Calculated properties

- Y2Cl3 [C2/m]: r²SCAN+rVV10 highest lattice vibrational frequency 279 1/cm, highest LO phonon frequency at Γ 269 1/cm, mean vibrational frequency 167 1/cm, Debye temperature ΘD based on the mean phonon frequency ⟨ω⟩ 321 K, width of the largest phonon bandgap 0 1/cm, energy of zero-point lattice vibrations 31.1 meV/atom
- AlSbO3 [R-3]: r²SCAN+rVV10 (remark: without LO-TO splitting) ω_max(Γ) 785 1/cm
- Y2Rh3Al [R-3m]: DFT (r2SCAN) real part ε1 of the complex permittivity for 633 nm light 0.96, imaginary dielectric function ε2(633 nm) 24
- TiNb2O7 [Cm]: r²SCAN shifted to the HSE06 gap index of refraction at 24° to the a-axis for a wavelength of 589 nm 2.25, RI at 589 nm (along b) 2.27, principal index of refraction at λ = 589 nm with vibration direction 54° from c 2.34; vs measured: TiNb2O7 (alloy, C2/m): refractive index 2.37 (at 589 nm, spectroscopic ellipsometry)
- zircon-type HfSiO4, N_{O}-N_{O} complex: hybrid DFT (HSE06) (remark: the host may rearrange around N_O–N_O(+3)) (2+/3+) defect level above the top of the valence band 1.51 eV, (2+/3+) defect level below the bottom of the conduction band 5.73 eV
- Mg2HfTiO6 [R3]: DFT (r2SCAN) magnetization M 0.00 Bohr magnetons per atom
- LiBaBiS3 [Pnma]: DFT (r2SCAN) mean atomic volume 24.7 A^3/atom
- BaMg2P2 [P-3m1], V_{Mg}: r²SCAN+rVV10 with HSE06 band edges E_ZPL (electron capture, initial charge -1) 1.03 eV, reorganization energy for electron capture by the q = -1 defect 0.30 eV, mean phonon energy of the q → q − 1 electron-capture transition with q = -1 28 meV, lower bound to the Huang-Rhys S factor for electron capture at a centre in charge state -1 10.7, classical barrier for nonradiative electron capture in the -1 charge state 0.43 eV, peak photon energy emitted if electron capture by the -1 charge state is radiative 0.72 eV
- TaRu5 [Cmmm]: MS-B86bl mean atomic volume 14.2 A^3/atom
- Mn2FeF6 [P4_2/mnm]: r²SCAN+U hole effective mass in the ab plane 13 mₑ
- Si(CN2)2 [Pn-3m], B_{Si}: r²SCAN with HSE06 band edges (remark: further charges may be stable; The perfect crystal gains by a distortion that a defect or a carrier set off in another calculation, so it is probably unstable at 0 K, and these numbers are for the undistorted form) (-/0) defect level above the top of the valence band 1.57 eV, (-/0) defect level below the bottom of the conduction band 4.00 eV
- Bi2Pd [I4/mmm]: DFT-LDA calculated energy gap 0.00 eV; vs measured: band gap 0 eV (β, a metal, no gap)
- a-Hf0.52La0.48O1.76: r²SCAN with HSE06's shift (remark: a learned potential made the glass) calculated Tauc-plot optical bandgap 5.408 eV, refractive index at a wavelength of 633 nm 2.048
- K2LaUTe4 [P2/m]: r²SCAN+rVV10 average atomic basin volume of potassium from Bader analysis 22.5 Å³, average atomic basin volume of lanthanum from Bader analysis 23.8 Å³, average atomic basin volume of uranium from Bader analysis 24.9 Å³, average atomic basin volume of tellurium from Bader analysis 52.1 Å³
- PdIn2SiSe6 [P31]: DFT (r2SCAN) E_f -0.54 eV atom⁻¹
- C8H12N6O3 [P-1]: r²SCAN + SOC energy separation of the spin-split valence bands 0.00 meV, linear-in-k valence-band spin-splitting parameter 0.00 eV Å, conduction-band spin splitting 0.00 meV, conduction-band spin-splitting coefficient α 0.00 eV Å